DFT results

GaPtBa2 [R3m]
functional: r²SCAN
mean atomic volume: 38.7 Å³ per atom

antiperovskite Ti3InC [Pm-3m]
functional: PBEsol
mean atomic volume: 14.8 Å³ per atom

MnPdF4 [P-421m]
functional: r2SCAN+U
mean atomic volume: 13.6 Å³ per atom

Tl4BS3I [Cc]
functional: r²SCAN
mean atomic volume: 31.1 Å³ per atom

Pd3K2O4 [Fddd]
functional: r2SCAN+rVV10
mean atomic volume: 16.4 Å³ per atom

Pd3Ni2Cl10 [C2/m]
functional: r2SCAN+U+rVV10
mean atomic volume: 21.1 Å³ per atom

Pt6CsP2 [I4/mmm]
functional: r²SCAN
mean atomic volume: 19.4 Å³ per atom

wurtzite CdS, under an applied pressure of 1.5 GPa
functional: LDA
mean atomic volume: 23.3 Å³ per atom
observed: CdS (P63mc) at ambient pressure: volume = 25.12 Å³/atom (diffraction)

HgPd3NaS2 [R-3m]
functional: r²SCAN
mean atomic volume: 20.7 Å³ per atom

Ca2(PF6)2ClF [P-1]
functional: r²SCAN
mean atomic volume: 13.2 Å³ per atom

Heusler YAu2In [Fm-3m]
functional: PBEsol
mean atomic volume: 20.4 Å³ per atom
observed: volume = 20.47 Å³/atom (diffraction)

Cs2AgSbCl6 double perovskite [Fm-3m], +2.4% biaxial strain in the (111) plane
functional: WC
mean atomic volume: 29.7 Å³ per atom
observed: unstrained Cs2AgSbCl6 (Fm-3m): volume = 30.32 Å³/atom (213 K, diffraction)

TlP6Br [Pc]
functional: LDA
mean atomic volume: 22.8 Å³ per atom

CdP8Te [P2]
functional: r2SCAN+rVV10
mean atomic volume: 23.8 Å³ per atom

D022 Al3Ti
functional: PBEsol
mean atomic volume: 15.6 Å³ per atom

BaAgBi [P63/mmc]
functional: r2SCAN+rVV10
mean atomic volume: 32.7 Å³ per atom
observed: volume = 32.39 Å³/atom (diffraction)